Simulation summary

In3GaAs4 (Pm-3m) by DFT-HSE06 → calculated Eg 0.00 eV; vs measured: In0.75Ga0.25As (alloy, F-43m): band gap = 0.57 eV (12 K, band-to-band photoluminescence peak)